non-crystalline Ge–Te–Se (6 at.% Ge, 83 at.% Te and 11 at.% Se) / r2SCAN+rVV10 (remark: a learned potential made the glass) / vibrational entropy at 300 K 6.06 k_B per atom / zero-point energy 17.7 meV/atom
CoPd5Cu4 (P4/mmm) / DFT (r2SCAN) / energy above hull 17 meV/atom / cohesive energy 4.17 eV/atom / states at Fermi level 0.47 per eV per atom / unenhanced Sommerfeld coefficient 11.0 mJ/(mol K²) / density 10.57 g/cm³
Pd$_5$Ni (R32), (10$\bar{1}$0) face, 4.0 Å film / PBEsol+DMFT / electronic heat capacity coefficient γ 36.504 mJ/(mol K²)
LaFe12 (I4/mmm) / PBEsol+DMFT / electronic heat capacity coefficient γ 345.9 mJ/(mol K²)
BaAg$_3$In$_2$ (Cmcm) / DFT (r2SCAN) / energy above hull 49 meV/atom / cohesive energy 2.85 eV/atom / states at Fermi level 0.51 per eV per atom / unenhanced Sommerfeld coefficient 7.26 mJ/(mol K²) / density 7.47 g/cm³
Pd$_5$ZnAl$_4$ (P4/mmm) / DFT (r2SCAN) / energy above hull 22 meV/atom / cohesive energy 4.47 eV/atom / states at Fermi level 0.31 per eV per atom / unenhanced Sommerfeld coefficient 7.2 mJ/(mol K²) / density 8.28 g/cm³
non-crystalline B-La-Si-O-N (cation ratio B:La:Si = 56:37:7, N/(N+O) = 0.3) / r2SCAN+rVV10 (remark: a learned potential made the glass) / vibrational entropy at 300 K 2.09 k_B per atom / zero-point energy 99.7 meV/atom
CrAsO4 (Pnma) / r2SCAN+U / vibrational entropy (50 K) 3.6 J/(mol K) / vibrational entropy (100 K) 17.4 J/(mol K) / vibrational entropy (200 K) 55.8 J/(mol K) / vibrational entropy (298 K) 92.4 J/(mol K) / vibrational entropy (600 K) 177.0 J/(mol K) / vibrational entropy (1000 K) 247.8 J/(mol K)
tantalum(II) oxide (TaO) (Pm$\bar{3}$m) / r2SCAN, harmonic, at constant volume / harmonic heat capacity at 298 K by r2SCAN 40.2 J/(mol K)
Sr$_2$In$_2$Ga (C2/m) / DFT (r2SCAN) / energy above hull 30 meV/atom / cohesive energy 2.81 eV/atom / states at Fermi level 0.34 per eV per atom / unenhanced Sommerfeld coefficient 4.00 mJ/(mol K²) / density 5.20 g/cm³
SrLaGe$_3$ (Cmcm) / DFT (r2SCAN) / energy above hull 77 meV/atom / cohesive energy 4.16 eV/atom / states at Fermi level 0.47 per eV per atom / unenhanced Sommerfeld coefficient 5.60 mJ/(mol K²) / density 5.69 g/cm³
PtSi$_2$ (Fm$\bar{3}$m) / DFT (r2SCAN) / mean linear thermal expansion coefficient at 300 K 8.344 10⁻⁶/K / mean Grüneisen parameter at 300 K 1.828 / heat capacity at constant pressure at 300 K 67.65 J/(mol K) / entropy at 298.15 K 79.71 J/(mol K)
CoMnSe$_2$ (P$\bar{4}$m2) / r2SCAN+rVV10 / energy above hull 111 meV/atom / cohesive energy 3.97 eV/atom / states at Fermi level 0.21 per eV per atom / unenhanced Sommerfeld coefficient 1.96 mJ/(mol K²) / density 5.15 g/cm³
Zr$_6$MoRh (I4/mmm) / DFT (r2SCAN) / energy above hull 48 meV/atom / cohesive energy 5.85 eV/atom / states at Fermi level 1.03 per eV per atom / unenhanced Sommerfeld coefficient 19.36 mJ/(mol K²) / density 7.55 g/cm³
TaNbVW (F$\bar{4}$3m) / DFT (r2SCAN) / energy above hull 77 meV/atom / cohesive energy 6.80 eV/atom / states at Fermi level 0.84 per eV per atom / unenhanced Sommerfeld coefficient 7.88 mJ/(mol K²) / density 12.73 g/cm³ / formation energy with spin-orbit coupling -0.032 eV/atom; vs experiment: TaNbVW (Im-3m): density 12.65 g/cm³ (polycrystal, as-cast)
Na$_2$Tl$_7$ (P$\bar{3}$1m) / DFT (r2SCAN) / energy above hull 22 meV/atom / cohesive energy 1.93 eV/atom / states at Fermi level 0.37 per eV per atom / unenhanced Sommerfeld coefficient 7.92 mJ/(mol K²) / density 9.49 g/cm³ / formation energy with spin-orbit coupling -0.090 eV/atom
Mg$_2$Rh$_5$B$_4$ (Fmmm) / DFT (r2SCAN) / energy above hull 62 meV/atom / cohesive energy 5.49 eV/atom / states at Fermi level 0.38 per eV per atom / unenhanced Sommerfeld coefficient 9.9 mJ/(mol K²) / density 7.14 g/cm³
BaCaTaNbO$_6$ (F$\bar{4}$3m), +2% uniaxial strain along [001] / PBEsol+DMFT / electronic heat capacity coefficient γ 8.94 mJ/(mol K²)
Ba$_3$MnN$_3$ (P6$_3$/m) / DFT (r2SCAN) / energy above hull 0.0 meV/atom / cohesive energy 4.21 eV/atom / states at Fermi level 0.33 per eV per atom / unenhanced Sommerfeld coefficient 5.53 mJ/(mol K²) / density 5.31 g/cm³
In$_6$WO$_{12}$ (R$\bar{3}$) / DFT (r2SCAN) / volume at 300 K 12.44 Å³/atom / density at 300 K 7.48 g/cm³ / static bulk modulus 174 GPa / bulk modulus at 0 K 170 GPa / bulk modulus at 300 K 168 GPa / heat capacity at constant pressure at 300 K 376 J/(mol K); vs experiment: volume 12.19 Å³/atom (diffraction)
double perovskite Ca$_2$ScNbO$_6$ / DFT (r2SCAN) / vibrational entropy (50 K) 7 J/(mol K) / vibrational entropy (100 K) 40 J/(mol K) / vibrational entropy (200 K) 121 J/(mol K) / vibrational entropy (298 K) 192 J/(mol K) / vibrational entropy (600 K) 344 J/(mol K) / vibrational entropy (1000 K) 466 J/(mol K)
CoPdNi (Imm2), +0.8% biaxial strain in the (001) plane / PBEsol+DMFT / electronic heat capacity coefficient γ 101.01 mJ/(mol K²)
rhombohedral Ba2HfTaS6 (R-3m, No. 166) / DFT (r2SCAN) / energy above hull 49 meV/atom / cohesive energy 5.52 eV/atom / states at Fermi level 0.09 per eV per atom / unenhanced Sommerfeld coefficient 2.1 mJ/(mol K²) / density 5.65 g/cm³ / formation energy with spin-orbit coupling -1.906 eV/atom
TiZrCN (P4mm) / PBEsol+DMFT / electronic heat capacity coefficient γ 2.584 mJ/(mol K²)